formula, symmetry, case, functional, remark, result, expt.
Hf4NiPt, I422, -, DFT (r2SCAN), -, C11 201 GPa; C12 174 GPa; C13 100 GPa; C33 217 GPa; C44 20.8 GPa; C66 7.7 GPa, -
LaCrRuO₆, P-1, -, r²SCAN+U, -, "rate of change of the band gap with pressure -3.2 meV/GPa; calculated volume deformation potential of the band gap aV 0.47 eV; calculated V(∂Eg^dir/∂V) 0.27 eV; normalized volume derivative of the magnetic moment, (V/M)(dM/dV) 0.36; bulk modulus (K) 146 GPa", -
Ag₂InF₅, Cmcm, -, DFT (r2SCAN), -, V/N 17.3 Å3/atom, -
PtSSe/MoS₂ vdW heterojunction, -, -, r²SCAN+rVV10 with HSE06 band edges, this method failed a lab check: barrier for holes, valence band lineup (MoS₂ measured from PtSSe) -0.210 eV, -
NiF₃ (nickel(III) fluoride), R-3, "(10-11) facet, F termination above Ni, from the bulk band edges", hybrid DFT (HSE06), "The electron affinity lies outside the usual range, so it may be wrong", surface ionization potential 10.63 eV, -
C₁₄H₁₄Cu₂I₂N₄, P-1, -, r²SCAN+rVV10, -, V/N 11.3 Å3/atom, "volume = 11.64 Å³/atom (150 K, diffraction)"
Ga₃AsTe₂Se, Cm, -, r²SCAN and r²SCAN+rVV10, signs depend on the cell's orientation, Pockels tensor component r42 (electronic part) 4.01 pm/V; Pockels tensor component r23 (electronic part) 3.82 pm/V; Pockels tensor component r31 (electronic part) 3.47 pm/V; Pockels tensor component r53 (electronic part) 3.40 pm/V; Pockels tensor component r21 (electronic part) 1.90 pm/V; Pockels tensor component r62 (electronic part) 2.04 pm/V, -
CrMnGaC, P6₃mc, -, DFT (r2SCAN), -, "ε″ (interband, 0.5 eV) 34; ε″ (interband, 0.75 eV) 48; ε″ (interband, 1 eV) 41; ε″ (interband, 1.25 eV) 28; ε″ (interband, 1.5 eV) 23; ε″ (interband, 2 eV) 27", -
TaWMoN₃, R3, -, PET-OMat-S (machine-learned potential), -, wavenumber of the lowest-lying optical phonon at the Brillouin zone centre (negative if imaginary) 179.0 1/cm, -
calcium ferrite-type CaAl2O4, Pnma, -, DFT (r2SCAN), -, ρ_calc 4.00 g/cm³; formation energy with respect to competing phases 32 meV atom⁻¹; atomisation energy per atom 6.24 eV per atom, CaAl2O4 (P21/c): density = 2.98 g/cm³ (printed as relative density)
interstitial oxygen impurity at the interface between Al(001) and Ge(001), -, sheet concentration of 1.55×10¹⁴ atoms/cm², DFT (r2SCAN), an idealized interface; this method failed its lab check, ΦBn 0.19 eV; hole Schottky barrier height 0.16 eV, -
Li(H₂SeO₃)(HSeO₃) (lithium trihydrogen selenite), Pc, based on the r2SCAN crystal structure, r²SCAN0, -, calculated bandgap 6.88 eV, "optical gap = 4.9 eV (single crystal, 293 K, optical absorption edge)"
Y₃MgAl, Cmcm, -, DFT (r2SCAN), -, mean Bader charge on yttrium atoms 0.95 e; mean Bader charge on magnesium atoms -0.07 e; mean Bader charge on aluminum atoms -2.62 e, -
CeY₃S₆, P2₁/m, -, DFT (r2SCAN), -, C11 125 GPa; C12 37.3 GPa; C13 54.1 GPa; C22 128 GPa; C23 50.7 GPa; C33 134 GPa, -
Pd₃P₂S₈ (palladium thiophosphate), P-3m1, -, r²SCAN+rVV10, -, exfoliation energy 23.6 meV/Å^2; energy per atom required to isolate a layer from the bulk 75 meV atom⁻¹; ionization potential of the 2D sheet 6.76 eV; electron affinity (EA) of a single layer 4.64 eV; layer thickness d (between outermost atomic centres) 8.67 Å, -
Ba₂MgH₂O₂, I4/mmm, -, G₀W₀@r²SCAN, -, "calculated Eg,dir − Eg (G0W0, no excitonic effects) 0.06 eV", -
Sr5P8, C2/m, -, hybrid DFT (HSE06), -, ion-clamped dielectric constant 7.46; refr. index 2.73; birefringence 0.019; reflectance R (hν < Eg) 0.215; electronic polarizability volume 54.3 Å³ per formula unit, -
SrTeS₃, Pna2₁, -, r²SCAN+rVV10, -, electron effective mass along b 0.50 mₑ; electron effective mass along the a axis 0.50 mₑ; conduction-band effective mass along c 2.0 mₑ, -
PtAgZn₂, Fm-3m, -, DFT (PBEsol), -, wavenumber of the lowest-lying optical phonon at the Brillouin zone centre (negative if imaginary) 108.3 1/cm, -
Ni₂MnS₆, C2/m, -, r²SCAN+rVV10, -, E_form -0.48 eV per atom, -
HfS₂ (hafnium(IV) sulfide), Fd-3m, p-type conduction, HSE06 + spin-orbit coupling, -, thermopower at 600 K for a doping level of 1e+18 cm⁻³ 641 μV/K; thermopower at 600 K for a doping level of 1e+19 cm⁻³ 444 μV/K; thermopower at 600 K for a doping level of 1e+20 cm⁻³ 254 μV/K; thermopower at 600 K for a doping level of 1e+21 cm⁻³ 112 μV/K, -
Y2O2(CN2), P-3m1, "neutral C vacancy, C-rich", DFT (r2SCAN), -, unrelaxed defect formation energy 9.04 eV; variation of the total magnetic moment 2 Bohr magnetons, -
InNpI6, C2, -, r²SCAN+rVV10, -, electron effective mass at 16° from the normal to the bc plane 1.1 mₑ; electron effective mass along b 2.1 mₑ; me* at 16° from c 2.7 mₑ, -
C₁₁H₁₄N₄O₂, P1, -, r²SCAN+rVV10, -, effective mass mn* for electrons 13° away from [110] 11 mₑ; effective mass mn* for electrons 15° away from [011] 26 mₑ, -
Zn₄B₆O₁₂S, I-43m, -, DFT (r2SCAN), -, maximum Pockels coefficient r_max 0.50 pm/V; maximum electro-optic figure of merit n³r 2.96 pm/V; max. EO figure of merit n³r/εr (εr parallel to the field) 0.40 pm/V; refr. index 1.806, -
CaSnF₆, Fm-3m, Sb on the Sn site (SbSn), r²SCAN with HSE06 band edges, -, number of singly occupied orbitals in the +1 charge state 0.00; number of singly occupied orbitals in the 0 charge state 1; number of singly occupied orbitals in the -1 charge state 0.00, -
yellow-phase caesium tin iodide, Pnma, -, vdW-DF2, -, V/N 48.7 Å3/atom, "volume = 43.59 Å³/atom (300 K, diffraction)"
Al₃O₃(PO₄), R3m, -, hybrid DFT (HSE06), -, E_form -2.92 eV per atom, -
Mo2IrSi3, P4/mmm, -, DFT (r2SCAN), -, V/N 13.5 Å3/atom, -
Ba₆Pt₃Ag, P2₁/m, -, DFT (r2SCAN), -, V/N 38.4 Å3/atom, -
SrSbBiO₆, P312, -1.5% [11-20] uniaxial strain, DFT (PBEsol), -, wavenumber of the lowest-lying optical phonon at the Brillouin zone centre (negative if imaginary) 104.4 1/cm; average high-frequency dielectric constant 4.005; zero-frequency electronic refractive index (directional average) 2.001, -
wurtzite aluminium antimonide, P6₃mc, -0.75% equibiaxial strain in (0001), rSCAN, -, V/N 29.1 Å3/atom, unstrained AlSb (F-43m): volume = 28.86 Å³/atom (diffraction)